Simulation summary

[DFT (PBEsol)] zinc-blende cadmium sulfide [F-43m], (001) biaxial strain, ε = +3%: atomic volume = 25.1 Å^3/atom; vs expt.: unstrained CdS (F-43m): volume = 24.81 Å³/atom (diffraction)
[DFT (PBEsol)] KRh(CN)2 [Amm2]: atomic volume = 16.6 Å^3/atom
[DFT (PBE)] Hf2Pd2In [P42/mnm]: atomic volume = 19.3 Å^3/atom
[r²SCAN+rVV10] cesium hexafluorophosphate [R-3m]: atomic volume = 15.8 Å^3/atom
[r²SCAN+rVV10] HgTl3Bi [Imm2]: atomic volume = 29.1 Å^3/atom
[DFT (r2SCAN)] C15 LaMg2 [Fd-3m]: atomic volume = 28.3 Å^3/atom; vs expt.: volume = 28.27 Å³/atom (diffraction)
[r²SCAN+rVV10] orthorhombic silicon diphosphide [Pbam]: atomic volume = 20.6 Å^3/atom; vs expt.: SiP2 (Pa-3): volume = 15.28 Å³/atom (diffraction)
[DFT (r2SCAN)] SrAg2Si2 [I4/mmm]: atomic volume = 20.2 Å^3/atom; vs expt.: volume = 20.11 Å³/atom (diffraction)
[r²SCAN+rVV10] CuFe2GaTe4 [I-42m]: atomic volume = 27.1 Å^3/atom
[DFT (LDA)] CaAlSiH [P3m1]: atomic volume = 16.2 Å^3/atom
[r²SCAN+rVV10] Bi2InSe4Cl [C2/m]: atomic volume = 26.1 Å^3/atom
[r²SCAN+D4] LiH2PO4·H2O [P1]: atomic volume = 8.8 Å^3/atom
[vdW-DF] wurtzite zinc sulfide: atomic volume = 21.7 Å^3/atom; vs expt.: volume = 19.81 Å³/atom (diffraction)
[GFN1-xTB (tight binding)] InAl3As4 [R3m]: atomic volume = 22.7 Å^3/atom
[r²SCAN+rVV10] CsRhGe [P4/nmm]: atomic volume = 26.9 Å^3/atom
[DFT (PBE)] TaCo3Si2 [P6/mmm]: atomic volume = 12.3 Å^3/atom
[r²SCAN+rVV10] KSrCeSbO6 [R3]: atomic volume = 14.4 Å^3/atom
[PBE0] LuGeF7 [P21/c]: atomic volume = 12.9 Å^3/atom
[DFT (PBEsol)] MoSiC2 [P63mc]: atomic volume = 11.5 Å^3/atom
[DFT (r2SCAN)] cristobalite-type BAsO4 [I-4]: atomic volume = 11.5 Å^3/atom; vs expt.: volume = 11.26 Å³/atom (diffraction)
[DFT (r2SCAN)] orthorhombic TlF [Pbcm]: atomic volume = 21.9 Å^3/atom; vs expt.: volume = 21.68 Å³/atom (diffraction)
[MACE-MPA-0 (machine-learned potential)] SiGe [P-6m2], (0001) biaxial strain, ε = +3.6%: atomic volume = 23.1 Å^3/atom
[PET-OMat-S (machine-learned potential)] diamond cubic tin, uniaxially strained by -1% along [111]: atomic volume = 36.6 Å^3/atom; vs expt.: unstrained Sn (Fd-3m): volume = 34.19 Å³/atom (diffraction)
[DFT (r2SCAN)] VCr2C2 [Cmcm]: atomic volume = 9.6 Å^3/atom; vs expt.: volume = 9.27 Å³/atom (diffraction)